DFT results

At the RPBE level, PbCu$_{2}$O$_{2}$ in C2/c shows a computed VBM–CBM gap of 0.82 eV. In experiments on it, the band gap is 1.7 eV (powder, optical measurement).

At the HSE06 hybrid DFT level, SrCaMgBr6 in P-31c shows a computed VBM–CBM gap of 5.55 eV.

According to HSE06 hybrid DFT, RuNi$_{4}$Al$_{5}$ in P3m1 (at a pressure of 2 GPa) has a computed VBM–CBM gap of 0.00 eV.

According to r2SCAN+D3(BJ), HfTiSnPtSe$_{8}$ in P2/m has a computed VBM–CBM gap of 0.00 eV.